First-principles data

trigonal calcium zinc phosphide (CaZn<sub>2</sub>P<sub>2</sub>) [P-3m1] | r²SCAN | a-axis lattice constant: 4.013 Å | lattice parameter c: 6.812 Å; vs measured: a = 4.038, c = 6.836 Å (CaAl2Si2 type, X-ray diffraction)
monoclinic potassium copper indium selenide (K<sub>2</sub>CuIn<sub>3</sub>Se<sub>6</sub>) [C2/c] | vdW-DF3-opt2 | a-axis lattice constant: 11.511 Å | b: 11.517 Å | lattice parameter c: 21.339 Å | lattice angle β: 97.91 degrees
tetragonal Sr<sub>2</sub>AlO<sub>3</sub>H [I4mm], at 3 GPa | r²SCAN | a-axis lattice constant: 3.728 Å | lattice parameter c: 12.66 Å | ρ<sub>calc</sub>: 4.739 g/cc | average nearest-neighbor distance ⟨d<sub>NN</sub>⟩: 2.109 Å | smallest first-neighbour distance of hydrogen: 2.313 Å | longest H bond length in the first coordination shell: 2.771 Å
V11Co [Immm], +1.2% uniaxial strain along [001] | r²SCAN | a-axis lattice constant: 4.208 Å | b: 5.909 Å | lattice parameter c: 12.46 Å | ρ<sub>calc</sub>: 6.641 g/cc | average nearest-neighbor distance ⟨d<sub>NN</sub>⟩: 2.535 Å | smallest first-neighbour distance of vanadium: 2.531 Å
orthorhombic cesium dysprosium cadmium selenide (CsDyCdSe<sub>3</sub>) [Cmcm] | RPBE | a-axis lattice constant: 4.370 Å | b: 16.929 Å | lattice parameter c: 11.391 Å; vs measured: a = 4.242, b = 15.827, c = 11.083 Å (153 K, diffraction, on the paper's own axes)
MnFe [P-6m2] | GGA-PBEsol | a-axis lattice constant: 2.443 Å | lattice parameter c: 3.885 Å | ρ<sub>calc</sub>: 9.160 g/cc | average nearest-neighbor distance ⟨d<sub>NN</sub>⟩: 2.401 Å | shortest interatomic distance: 2.401 Å
Ga6PAs5 [R3] | HSE | a-axis lattice constant: 6.884 Å | lattice parameter c: 19.65 Å | ρ<sub>calc</sub>: 5.089 g/cc | average nearest-neighbor distance ⟨d<sub>NN</sub>⟩: 2.419 Å
tetragonal PdAuIn<sub>4</sub> intermetallic [P4/mmm] | r²SCAN | a-axis lattice constant: 4.564 Å | lattice parameter c: 6.512 Å | ρ<sub>calc</sub>: 9.337 g/cc | average nearest-neighbor distance ⟨d<sub>NN</sub>⟩: 2.782 Å | shortest interatomic distance: 2.771 Å
cubic ScNbCo<sub>4</sub> intermetallic [F-43m], Zn<sub>Co</sub> defect, 1 in 16 | r²SCAN | a-axis lattice constant: 6.747 Å | average of the 6 shortest interatomic distances from the doping site: 2.423 Å | volume change per atom: 1.314 %
2H-WSe<sub>2</sub> [P6<sub>3</sub>/mmc], Cr<sub>W</sub> defect, 1 in 8 | r2SCAN+rVV10 | a-axis lattice constant: 3.291 Å | lattice parameter c: 13.11 Å | average of the 6 shortest interatomic distances from the doping site: 2.457 Å | volume change per atom: -0.880 %
monoclinic MgHfSiO<sub>5</sub> [Cc], at 12 GPa | r²SCAN | a-axis lattice constant: 6.667 Å | b: 8.200 Å | lattice parameter c: 7.049 Å | ρ<sub>calc</sub>: 5.797 g/cc | average nearest-neighbor distance ⟨d<sub>NN</sub>⟩: 1.737 Å | smallest first-neighbour distance of magnesium: 1.922 Å
Ta6FeAlGa [P-6] | r²SCAN | a-axis lattice constant: 7.254 Å | lattice parameter c: 3.269 Å | ρ<sub>calc</sub>: 13.80 g/cc | average nearest-neighbor distance ⟨d<sub>NN</sub>⟩: 2.613 Å | smallest first-neighbour distance of iron: 2.456 Å | longest Fe bond length in the first coordination shell: 2.456 Å
rhombohedral indium gallium aluminum nitride (In<sub>2</sub>Ga<sub>3</sub>Al<sub>3</sub>N<sub>8</sub>) [R3m], C<sub>N</sub> defect (site 1 of 8), 12.5% C | r²SCAN | a-axis lattice constant: 3.013 Å | lattice parameter c: 60.37 Å | average of the 6 shortest interatomic distances from the doping site: 2.188 Å | volume change per atom: 1.433 %
antifluorite Rb<sub>2</sub>S [Fm-3m] | r2SCAN0 | a-axis lattice constant: 7.746 Å; vs measured: a = 7.65 Å
AlB2-type YB2 [P6/mmm] | GGA-PBE | a-axis lattice constant: 3.294 Å | lattice parameter c: 3.862 Å; vs measured: a = 3.304, c = 3.846 Å (AlB2 type)
cubic barium boride (BaB<sub>6</sub>) [Pm-3m] | LAK | a-axis lattice constant: 4.291 Å; vs measured: a = 4.28 Å (CaB6 type, X-ray diffraction)
CuAu-ordered CuInS<sub>2</sub> | HSE | a-axis lattice constant: 3.944 Å | lattice parameter c: 5.516 Å | ρ<sub>calc</sub>: 4.694 g/cc | average nearest-neighbor distance ⟨d<sub>NN</sub>⟩: 2.374 Å | smallest first-neighbour distance of sulfur: 2.340 Å | longest S bond length in the first coordination shell: 2.477 Å; vs measured: a = 3.932, c = 5.498 Å (single crystal, single-crystal X-ray diffraction); CuInS2 (roquesite, I-42d): density 4.8 g/cm³
4BS (Pb<sub>5</sub>SO<sub>8</sub>), +1% biaxial strain in the (001) plane | GGA-PBEsol | a-axis lattice constant: 7.418 Å | b: 11.78 Å | lattice parameter c: 11.47 Å | ρ<sub>calc</sub>: 7.925 g/cc | average nearest-neighbor distance ⟨d<sub>NN</sub>⟩: 1.982 Å | smallest first-neighbour distance of sulfur: 1.491 Å; vs measured: Pb5SO8 (P21/c): a = 7.297, b = 11.698, c = 11.498 Å (diffraction, on the paper's own axes); unstrained Pb5SO8 (P21/c): density 8.15 g/cm³
3C-SiC | optB86b-vdW | a-axis lattice constant: 4.374 Å; vs measured: a = 4.359 Å (3C, 300 K)
Ti2Ag [I4/mmm] | revTPSS | a-axis lattice constant: 2.915 Å | lattice parameter c: 11.826 Å; vs measured: a = 2.95 Å (MoSi2 type (C11b))
monoclinic Na<sub>2</sub>B<sub>8</sub>O<sub>13</sub> [P2<sub>1</sub>/c] | PBE+D3 | a-axis lattice constant: 8.429 Å | b: 17.875 Å | lattice parameter c: 6.542 Å | lattice angle β: 96.07 degrees
trigonal ordered Mg<sub>0.5</sub>Zn<sub>0.5</sub>Se [P3m1], Sb<sub>Se</sub> defect (site 6 of 6), 5.56% Sb | r²SCAN | a-axis lattice constant: 4.101 Å | lattice parameter c: 20.43 Å | average of the 4 shortest interatomic distances from the doping site: 2.706 Å | volume change per atom: 1.525 %
orthorhombic calcium copper silicide (CaCuSi<sub>2</sub>) [Cmcm] | GGA-PBEsol | a-axis lattice constant: 3.908 Å | b: 6.730 Å | lattice parameter c: 10.87 Å | ρ<sub>calc</sub>: 3.711 g/cc | average nearest-neighbor distance ⟨d<sub>NN</sub>⟩: 2.525 Å | average distance between Cu and its 6 nearest neighbours: 2.373 Å
orthorhombic vanadium tantalum niobium carbide (VTaNbC<sub>3</sub>) [Imm2] | r²SCAN | a-axis lattice constant: 3.099 Å | b: 4.390 Å | lattice parameter c: 9.284 Å | ρ<sub>calc</sub>: 9.488 g/cc | average nearest-neighbor distance ⟨d<sub>NN</sub>⟩: 2.166 Å